ordered AgSn0.5Ge0.5Br3 (R3) by HSE → lattice constant a 7.491 Å, lattice constant c 20.81 Å, density 4.367 g/cm³, mean distance to the nearest neighbour 2.671 Å, shortest distance from Br to its first shell of neighbours 2.545 Å, longest distance from Br to its first shell of neighbours 3.495 Å
ordered Sn0.4Ge0.2Si0.4 (R-3m) by r²SCAN → lattice constant a 4.182 Å, lattice constant c 51.93 Å, density 4.640 g/cm³, mean distance to the nearest neighbour 2.499 Å, shortest distance from Sn to its first shell of neighbours 2.592 Å, longest distance from Sn to its first shell of neighbours 2.829 Å
Sr2Au3AlGe4 (P-4m2), -0.8% uniaxial strain along [001] by r²SCAN → lattice constant a 4.378 Å, lattice constant c 11.05 Å, density 8.498 g/cm³, mean distance to the nearest neighbour 2.743 Å, shortest distance from Al to its first shell of neighbours 2.656 Å, longest distance from Al to its first shell of neighbours 2.656 Å
rhombohedral Sb2Te3 (R-3m) by r²SCAN+rVV10 → lattice constant a 4.284 Å, lattice constant c 31.000 Å [observed: a = 4.25, c = 30.48 Å (hexagonal)]
Mn2Ga3 (P4/m) by r²SCAN → lattice constant a 6.100 Å, lattice constant c 3.829 Å
Pb3(B3O7)(NO3) (Pnma) by MS2 → lattice constant a 10.389 Å, lattice constant b 8.008 Å, lattice constant c 11.091 Å [observed: a = 10.348, b = 7.891, c = 11.212 Å (293 K, diffraction, on the paper's own axes)]
Ti4CdAg (Pmmn) by r²SCAN → lattice constant a 2.875 Å, lattice constant b 12.83 Å, lattice constant c 5.726 Å, density 6.472 g/cm³, mean distance to the nearest neighbour 2.816 Å, mean distance from Ag to its 12 nearest neighbours 2.973 Å
scheelite-type barium tungstate (I4_1/a) by BEEF-vdW → lattice constant a 5.717 Å, lattice constant c 13.019 Å [observed: a = 5.64, c = 12.7 Å (tetragonal)]
Be2F3I (Cm), +1.5% uniaxial strain along [010] by HSE06+D3 → lattice constant a 11.59 Å, lattice constant b 4.698 Å, lattice constant c 4.765 Å, density 2.751 g/cm³, mean distance to the nearest neighbour 1.707 Å, shortest distance from Be to its first shell of neighbours 1.553 Å
AgAlS2 (silver aluminum sulfide) (Amm2) by r²SCAN → lattice constant a 8.038 Å, lattice constant b 7.651 Å, lattice constant c 11.00 Å, density 3.909 g/cm³, mean distance to the nearest neighbour 2.302 Å [observed: AgAlS2 (chalcopyrite, I-42d): density 3.94 g/cm³]
PrRu4P12 (Im-3) by RPBE → lattice constant a 8.145 Å [observed: a = 8.042 Å (filled skutterudite)]
TiCo4Al3 (P4/mmm), (110) in-plane biaxial strain of +1.2% by r²SCAN → lattice constant a 5.660 Å, lattice constant c 2.957 Å, density 6.391 g/cm³, mean distance to the nearest neighbour 2.471 Å, shortest distance from Co to its first shell of neighbours 2.470 Å, longest distance from Co to its first shell of neighbours 2.505 Å